First-principles data

r2SCAN run on alpha-quartz SiO2 [P3121] finished: V/N = 12.6 Å^3/atom; vs expt.: volume 12.57 Å³/atom (diffraction)
r2SCAN+U run on AgCuIrO₄ [Imma, orthorhombic] finished: V/N = 12.3 Å^3/atom
PBEsol run on V₂SiGe [Pmc2₁, orthorhombic] finished: V/N = 13.6 Å^3/atom
HSE06 run on CaYTeSe [Cm] finished: V/N = 27.4 Å^3/atom
r2SCAN run on CaYPtCu [F4̄3m, cubic] finished: V/N = 20.8 Å^3/atom
r2SCAN+rVV10 run on Cu₅Se₃ [P4₂/mnm, tetragonal] finished: V/N = 16.5 Å^3/atom
r2SCAN run on Gd₅Ge₃C [P6₃/mcm, hexagonal] finished: V/N = 23.3 Å^3/atom
r2SCAN run on SrAg₃Al [Cmcm, orthorhombic] finished: V/N = 21.7 Å^3/atom